Compound; Symmetry; System; Functional; Remark; Result; lab value
C₅H₆AgClN₂O₄; P-1, triclinic; -; r2SCAN+rVV10; -; "chlorine electric field gradient (Vzz) 0.60 ×10²¹ V/m²; chlorine electric field gradient (EFG) asymmetry parameter 0.72; abs(CQ) for Cl 1.18 MHz; maximum chlorine nuclear quadrupole resonance (NQR) frequency 0.640 MHz"; -
Co(H₂PO₂)Cl·H₂O; Pbca, orthorhombic; -; r2SCAN+U+rVV10; -; "average volume of cobalt atoms by Bader partitioning 9.7 Å3; average volume of hydrogen atoms by Bader partitioning 5.7 Å3; average volume of phosphorus atoms by Bader partitioning 4.9 Å3; average volume of oxygen atoms by Bader partitioning 15.3 Å3; average volume of chlorine atoms by Bader partitioning 28.3 Å3"; -
ZnMg₂Te₃; Cc, monoclinic; point defect Zn_Te, site 4a: 0.38 0.08 0.14; r2SCAN+rVV10 with HSE06 band edges; -; "transition level ε(−/2−) measured from the VBM 2.64 eV; transition level ε(−/2−) measured down from the CBM 0.29 eV"; -
Ag₂MgGeSe₄; I-42m, tetragonal; -; PET-OMAD-S (machine-learned potential); without LO-TO splitting; highest Γ-point phonon frequency 276 cm^-1; -
Fe₅Hf₂SiB₂; P4/mbm, tetragonal; -; r2SCAN; -; "ρλ figure of merit along the worst transport axis 38.4 ×10⁻¹⁶ Ω m²; transport spin polarization 8 %"; -
InBY₄Sb₆; Cm, monoclinic; -; r2SCAN; -; lowest Γ-point phonon frequency excluding acoustic modes (imaginary reported as negative) -112.7 cm^-1; -
MoNi₃ in contact with AlGaN₂(000-1); -; -; r2SCAN; -; specific interfacial energy 2.01 J/m²; -
CH₅NO₂; Pc, monoclinic; -; r2SCAN+D3(BJ); -; theoretical band-gap energy 5.15 eV; -
IrGe; Pnma, orthorhombic; -; rVV10; -; formation energy from the elements -0.24 eV atom⁻¹; formation enthalpy -66.2 kJ/mol (by direct synthesis calorimetry)
GaAu₆Ag; Amm2, orthorhombic; -; r2SCAN; -; "modulus of rigidity 15.3 GPa; Young's modulus 44.2 GPa; Poisson's ratio ν 0.45; D_calc 16.3 g cm⁻³; K 136 GPa; universal elastic anisotropy index 1.4"; -
RhLaMgGe₂; I-4m2, tetragonal; -; r2SCAN; -; "ρab (phonon-limited, 300 K) 25.46 μΩ·cm; phonon contribution to the c-axis resistivity at room temperature 32.02 μΩ·cm; λ 0.252; conduction-electron mean free path at room temperature 8.738 nm"; -
Cu5AlSi2; Pbam; -; r2SCAN; -; "distance between the nearest copper and silicon atoms 2.52 Å; distance between the nearest copper and aluminum atoms 2.57 Å"; -
SnZrTe₄; Cmc2₁, orthorhombic; n-type carriers; HSE06+SOC; -; "maximum PF/τ at room temperature 7.6 ×10¹⁰ W/(m K² s); maximum PF/τ at 600 K 18 ×10¹⁰ W/(m K² s); maximum PF/τ at 900 K 25 ×10¹⁰ W/(m K² s)"; -
Ba₂AsF₇; C2/c, monoclinic; -; r2SCAN; -; "single-crystal elastic constant C44 13.9 GPa; single-crystal elastic constant C55 16.1 GPa; single-crystal elastic constant C66 14.9 GPa; single-crystal elastic constant C15 -3.3 GPa; single-crystal elastic constant C25 -3.4 GPa; single-crystal elastic constant C35 -13.5 GPa"; -
CuFeN; P4/nmm, tetragonal; 12 GPa; r2SCAN; -; lowest Γ-point phonon frequency excluding acoustic modes (imaginary reported as negative) 88.11 cm^-1; -
C₂₂H₂₈CuN₂O₁₀; P-1, triclinic; -; r2SCAN+rVV10; -; "energy above hull (E_hull) 193 meV/atom; cohesive energy per atom 4.77 eV atom⁻¹; D_calc 1.62 g cm⁻³"; -